Cu₄RbSeS₃ (P-6m2) was studied in r2SCAN meta-GGA, where its average volume per atom equals 19 A^3/atom. Within rSCAN, Ni₂HfSi₂ (I4/mmm) is found to have an average volume per atom of 13 A^3/atom. PbCs₂Se₂ (Pm) was studied in r2SCAN with spin-orbit coupling, where its fraction of the CBM spin texture along a single axis (r2SCAN) equals 85 %, its r2SCAN spin splitting at the conduction band minimum equals 76 meV, its r²SCAN VB-edge uniaxial spin fraction equals 93 %, its r²SCAN spin-splitting energy ΔE at the VBM equals 11 meV and its CBM Rashba splitting parameter calculated with r²SCAN equals 1.08 eV Å. Within DFT (PBEsol), Pd₂B (I4₁/amd) is found to have an average volume per atom of 13 A^3/atom. Experimentally, Pd2B (Pnnm) has a volume of 12.47 Å³/atom (diffraction).